First-principles data

crystal  space group  case  observed  theory  result
TiMo2  I4/mmm  -  -  r2SCAN+D4  formation energy -0.14 eV per atom
ScMgCd2  Fm-3m, no. 225  -  -  r2SCAN meta-GGA  formation energy -0.28 eV per atom
stishovite (SiO2)  P42/mnm  -1.2% uniaxial strain along [110]  -  PET-OMAD-S (machine-learned potential)  energy relative to the unstrained cell 2.009 meV/atom; uniaxial stress, positive in tension -6.974 GPa
NiAs-type ScTe  P6_3/mmc, no. 194  +2.4% [0001] uniaxial strain  -  r2SCAN meta-GGA  lowest optical phonon at the zone centre (negative if imaginary) 117.1 cm⁻¹
Li11Sn3  Immm  -  -  DFT (PBE)  density 2.90 g/cm³; cohesive energy 2.20 eV/atom; states at Fermi level 0.16 per eV per atom
P2O5  Cm  -  P4O10 (hexagonal, R3c): formation enthalpy = -2984 kJ/mol (298.15 K, relative to white P)  r2SCAN+rVV10  formation energy -2.12 eV per atom
Mg2ZnN2  Pnnm  -  -  HSE06 hybrid DFT  theoretical band gap 2.36 eV
RbYS2  R-3m, no. 166  -  RbYS2 (R-3m): optical gap = 4.04 eV (at room temperature, from photoluminescence excitation spectra, on an Eu-doped single crystal)  GW (G₀W₀@PBEsol)  theoretical band gap 3.66 eV